Experiment gives RbZn2(BO3)Cl2 (R32) an optical gap of 6.26 eV (UV absorption). At the DFT-HSE06 level, rhombohedral RbZn$_2$(BO$_3$)Cl$_2$ in R32 shows a theoretical E$_{gap}$ of 5.54 eV.